When magnesium manganese germanide (MgMnGe) (P4/nmm) is calculated with GGA-PBE, the bulk modulus B is 85 GPa.

When K (Im-3m) is calculated with GGA-PBE, the bulk modulus B is 4 GPa. When it is measured, the bulk modulus is 3.2 GPa (300 K).

When B1 barium sulfide is calculated with GGA-PBE, the bulk modulus B is 42 GPa. Measurements on it find a bulk modulus of 55.1 GPa (diamond-anvil powder XRD).

When sodium silver bromide (NaAgBr2) (R-3m) is calculated with GGA-PBE, the bulk modulus B is 27 GPa.

We ran GGA-PBEsol on ordered Sn0.75Si0.25C (P-43m) and found that its bulk modulus B is 154 GPa.

When TiHg intermetallic (P4/mmm) is calculated with r²SCAN, the bulk modulus B is 113 GPa.

When Cs2In3 (I4/mmm) is calculated with r2SCAN+rVV10, the bulk modulus B is 20 GPa.

When w-boron nitride (P6_3mc) is calculated with PET-OMAD-S (machine-learned potential), the bulk modulus B is 365 GPa. Experimentally, it has a bulk modulus of 400 GPa (wurtzite, 300 K).

When lanthanum zirconium arsenide (LaZrAs) (I4/mmm) is calculated with r²SCAN, the bulk modulus B is 77 GPa.

We ran r²SCAN on zirconium tantalum hafnium nitride (Zr2TaHfN4) (P-6m2) and found that its bulk modulus B is 285 GPa.

We ran PET-OMAD-S (machine-learned potential) on calcium hexaboride (Pm-3m) and found that its bulk modulus B is 142 GPa. In the lab, it shows a bulk modulus of 170 GPa (powder, synchrotron XRD in a diamond anvil cell at room temperature).

We ran GGA-PBEsol on RhCuAl intermetallic (F-43m) and found that its bulk modulus B is 152 GPa.

When RbPb intermetallic (I4_1/acd) (nonmagnetic calculation) is calculated with r2SCAN+rVV10, the bulk modulus B is 13 GPa.

When thallium mercury oxide (TlHgO) (C2/m) is calculated with r2SCAN+rVV10, the bulk modulus B is 28 GPa.

When Ag (Fm-3m) is calculated with PET-OMAD-S (machine-learned potential), the bulk modulus B is 112 GPa. As measured, it has a bulk modulus of 103.6 GPa (single crystal, from (C11+2C12)/3, ultrasonic).

We ran GGA-PBEsol on GaAlN2 (P3m1) and found that its bulk modulus B is 196 GPa.

When NaCu2 intermetallic (P6/mmm) is calculated with r²SCAN, the bulk modulus B is 34 GPa.

We ran GGA-PBEsol on IrRhAl2 intermetallic (P4/mmm) and found that its bulk modulus B is 229 GPa.

When hafnium nickel germanide (HfNiGe) (F-43m) is calculated with GGA-PBEsol, the bulk modulus B is 159 GPa.

We ran PET-OMAD-S (machine-learned potential) on ordered Mg0.5Cd0.5Te (R3m) and found that its bulk modulus B is 38 GPa.

When tantalum vanadium molybdenum carbide (Ta2VMoC2) (P3m1) is calculated with r²SCAN, the bulk modulus B is 262 GPa.

We ran GGA-PBEsol on tetragonal germanium dioxide (+1.5% equibiaxial strain in (100)) and found that its bulk modulus B is 215 GPa. Experimentally, unstrained GeO2 (rutile, P42/mnm) has a bulk modulus of 258 GPa (K' fixed at 7).

We ran GGA-PBEsol on mercury telluride (F-43m) (at a pressure of 8 GPa) and found that its bulk modulus B is 80 GPa. Experimentally, HgTe (F-43m) at ambient pressure has a bulk modulus of 42.3 GPa.

When rock-salt cesium fluoride is calculated with GGA-PBEsol, the bulk modulus B is 26 GPa. Experimentally, it has a bulk modulus of 25 GPa (295 K, average of room-temperature measurements in Landolt-Börnstein).

When Ti2HgN2Cl4 (P2_1/c) is calculated with r2SCAN+rVV10, the bulk modulus B is 34 GPa.

We ran r2SCAN+rVV10 on Hg3Tl2Ge2Se8 (P222) and found that its bulk modulus B is 29 GPa.

When Pa2CrBaCN4 (Immm) is calculated with r²SCAN, the bulk modulus B is 176 GPa.

When Ta2Ni2In intermetallic (P4/mbm) is calculated with r²SCAN, the bulk modulus B is 200 GPa.

We ran GGA-PBE on praseodymium zinc germanide (Pr2Zn6Ge3) (P-62m) and found that its bulk modulus B is 75 GPa.

When zirconium molybdenum silicide (ZrMoSi2) (R-3m) (in the ZrTaSi2 lattice) is calculated with r²SCAN, the bulk modulus B is 121 GPa.

When YbAg4 intermetallic (I4/m) is calculated with r²SCAN, the bulk modulus B is 78 GPa.

When zinc-blende gallium arsenide is calculated with GGA-PBEsol, the bulk modulus B is 70 GPa. Measurements on it find a bulk modulus of 75 GPa (cubic).